## Fe1 P2 S1 (P$\bar{1}$, No. 2), spin-unpolarized
DFT-r2SCAN results
density: 4.33 g/cm³
cohesive energy: 3.98 eV/atom

## Mg1 Se3 Zn2 (I$\bar{4}$m2, No. 119), lattice parameters set to MgZn$_2$S$_3$ values
DFT-PBEsol results
lowest optical phonon at the zone centre (negative if imaginary): 24.66 cm⁻¹
mean electronic relative permittivity: 6.276
long-wavelength refractive index (mean over directions): 2.505
birefringence (extraordinary less ordinary index): -0.034

## Co6 Ni16 Y6 Zn1 (Fm$\bar{3}$m, No. 225), double counting: fixed, kelvin: 600
PBEsol+DMFT at 600 K with a fixed double counting, paramagnetic results
paramagnet's gap by DMFT: 0.0 eV
mass enhancement by DMFT: 2.0
electronic heat capacity coefficient γ by DMFT, per formula unit: 173.1 mJ/(mol K²)
paramagnet's largest lasting local moment along one axis by DMFT: 0.9 μB
largest instantaneous local moment along one axis by DMFT: 1.60 μB

## Be2 Br2 I4 Zn1 (Ibam, No. 72)
r2SCAN+rVV10 results
density-of-states mass of the electrons: 1.29 mₑ
electron mass in the lightest direction: 1.16 mₑ
electron mass in the heaviest direction: 1.67 mₑ
electrons' distance to the next band at their edge: 0.61 eV
density-of-states mass of the holes: 9.70 mₑ
hole mass in the lightest direction: 1.07 mₑ

## As2 K2 Pt1 (Cmcm, No. 63)
DFT-HSE06 results
calculated least direct gap: 0.87 eV

## Al4 P8 Y1 Zn4 (P$\bar{3}$m1, No. 164)
a learned potential, quasi-harmonic to first order, on a structure that the potential relaxed and DFT didn't results
thermal expansion along c at 300 K by a learned potential: 10.5 10⁻⁶/K

## CsK2Bi (F-43m)
r2SCAN+rVV10 results
density: 3.99 g/cm³
energy above competing phases: 96 meV/atom
cohesive energy: 1.75 eV/atom

## KNaNb2O6 (R3)
DFT-PBEsol results
energy of formation: -2.57 eV/atom

## Ag1 Na2 Sn1 (R3m, No. 160)
DFT-r2SCAN results
net moment: 0.00 μB/atom

## Au1 H1 Si1 Y1 (P3m1, No. 156)
DFT-PBEsol results
energy of formation: -0.72 eV/atom

## As3 Mo1 Ta1 W1 (P3m1, No. 156)
DFT-PBEsol results
remark: without LO-TO splitting
top optical phonon: 292 cm-1

## B2O3-I (P3121)
DFT-PBE results
density: 2.32 g/cm³
cohesive energy: 6.74 eV/atom
lab value: density 2.56 g/cm³ (B2O3-I (hexagonal)), cohesive energy 6.4718 eV per atom (hexagonal, 0 K)

## beta-PbO (Pbcm, No. 57)
r2SCAN+rVV10 results
density: 9.64 g/cm³
energy above competing phases: -193 meV/atom
cohesive energy: 4.24 eV/atom
lab value: density 9.6 g/cm³ (β, orthorhombic (massicot)), cohesive energy 3.4134 eV per atom (yellow, 0 K)

## Li11Ta3O9F4 (Cm)
r2SCAN+rVV10 with independent particles and HSE06's gap results
electronic permittivity by independent particles: 3.98
spread of the onset of absorption between polarisations: 2.49 eV

## BaZnO2 (P3121)
DFT-r2SCAN results
shear modulus: 36.4 GPa
Young's modulus: 96.5 GPa

## face-centered tetragonal In
DFT-PBEsol results
volume: 25.6 Å³/atom
lab value: volume 26.02 Å³/atom (diffraction)

## YNiTeO6 (P-31c)
DFT-r2SCAN results
energy of formation: -1.94 eV/atom

## Ba4 Bi3 Ca2 (I4/mmm, No. 139)
DFT-r2SCAN results
largest atomic moment: 0.08 μB
magnetisation: 0.01 T
size of the spin polarisation at Fermi level: 0.0 %

## Ca2 Ga2 O5 (Ima2, No. 46)
DFT-r2SCAN results
shear modulus: 69 GPa
Young's modulus: 178 GPa

## Cu2 Ni1 Pt1 (I4/mmm, No. 139)
MACE-MPA-0 (machine-learned potential) results
shear modulus (Hill average): 58.65 GPa
Young's modulus (Hill average): 157.6 GPa
elastic constant C11: 208.8 GPa
elastic constant C12: 155.7 GPa
elastic constant C13: 144.3 GPa
elastic constant C33: 202.8 GPa

## cubic AlAs
PBE+D3 results
remark: without LO-TO splitting
top optical phonon: 351 cm-1
lab value: highest zone-centre phonon 363 cm⁻¹ (zinc blende, Raman)

## AlB2-type MgB2 (P6/mmm)
DFT-r2SCAN results
lowest optical phonon at the zone centre (negative if imaginary): 340.7 cm⁻¹
resistivity from phonons at 300 K (in the basal plane): 6.652 μΩ cm
resistivity from phonons at 300 K (along c): 6.407 μΩ cm
electron-phonon coupling constant λ: 0.683
electrons' mean free path at 300 K: 18.36 nm
lab value: resistivity 9.6 μΩ cm (polycrystal, 300 K), resistivity 10 μΩ cm (AlB2 type, 300 K, clean sample), electron–phonon coupling constant 0.89 (polycrystal, 87.7% dense, by McMillan's formula, McMillan formula with Tc = 39 K)

## B2 C2 Lu1 (P4/mbm, No. 127)
DFT-PBEsol results
energy of formation: -0.43 eV/atom

## Eu2 O7 Si2 (C2/m, No. 12)
the Hubbard-I limit (on PBEsol, with multiplets scaled to measurement) results
charge-transfer energy from the filled bands to the 4f shell: 3.44 eV
valence of the lanthanide in the Hubbard-I limit: 3